DFT results

Task: estimate the PET-OMAD-S (machine-learned potential) result for InGa3As2Sb2 (space group Amm2, #38) (at 4 gigapascals).
Answer: lowest optical phonon at the zone centre (negative if imaginary) 29.64 cm⁻¹

Q: What does DFT (r2SCAN) give for NiCu3Ag2 (space group P-3m1, #164) (remark: doubtful)?
A: The lowest optical phonon at the zone centre (negative if imaginary) is 48.00 cm⁻¹.

Task: estimate the DFT (r2SCAN) result for Rb2PdH6 (space group Fm-3m, #225) (-0.8% strain applied along the [110] axis).
Answer: lowest optical phonon at the zone centre (negative if imaginary) 76.50 cm⁻¹, mean electronic relative permittivity 2.663 and long-wavelength refractive index (mean over directions) 1.632

Q: What does HSE12s give for TiAs (space group P-6m2, #187) (under biaxial strain of -1% in the (0001) plane)?
A: The lowest optical phonon at the zone centre (negative if imaginary) is 249.9 cm⁻¹.

Experimentally, unstrained RuAl (Pm-3m) has a resistivity of 14.3 μΩ cm (polycrystal, 300 K, van der Pauw).
Q: What does DFT (r2SCAN) give for B2 RuAl (-1.5% strain applied along the [111] axis)?
A: The lowest optical phonon at the zone centre (negative if imaginary) is 319.3 cm⁻¹, the resistivity from phonons at 300 K (in the basal plane) is 6.787 μΩ cm, the resistivity from phonons at 300 K (along c) is 6.551 μΩ cm, the electron-phonon coupling constant λ is 0.381 and the electrons' mean free path at 300 K is 8.956 nm.

Q: What does DFT (PBEsol) give for Al3BN2P2 (space group Cm, #8)?
A: The lowest optical phonon at the zone centre (negative if imaginary) is 141.7 cm⁻¹.

Q: What does PET-MAD-S 1.6 (machine-learned potential) give for Nb5Pt (space group C2/m, #12)?
A: The lowest optical phonon at the zone centre (negative if imaginary) is 91.18 cm⁻¹.

Task: estimate the DFT (r2SCAN) result for Mo2Co3Cu (space group P-6m2, #187).
Answer: lowest optical phonon at the zone centre (negative if imaginary) 62.88 cm⁻¹

Task: estimate the DFT (PBEsol) result for Na3Ag2AuF6 (space group C2/m, #12) (under biaxial strain of +0.8% in the (001) plane).
Answer: lowest optical phonon at the zone centre (negative if imaginary) 23.81 cm⁻¹, mean electronic relative permittivity 3.456 and long-wavelength refractive index (mean over directions) 1.859

Task: estimate the DFT (PBEsol) result for Nb3CuAu2Zn6 (space group Cmmm, #65) (-1.2% strain applied along the [010] axis).
Answer: lowest optical phonon at the zone centre (negative if imaginary) 48.74 cm⁻¹

Q: What does DFT (r2SCAN) give for Hf2CrIn (space group P4/mmm, #123) (+1.6% strain applied along the [100] axis)?
A: The lowest optical phonon at the zone centre (negative if imaginary) is 82.92 cm⁻¹.

Task: estimate the DFT (PBEsol) result for KHCl2 (space group I4/mcm) (on the lattice of KHBr2).
Answer: lowest optical phonon at the zone centre (negative if imaginary) 36.89 cm⁻¹, mean electronic relative permittivity 2.375, long-wavelength refractive index (mean over directions) 1.541 and birefringence (extraordinary less ordinary index) -0.126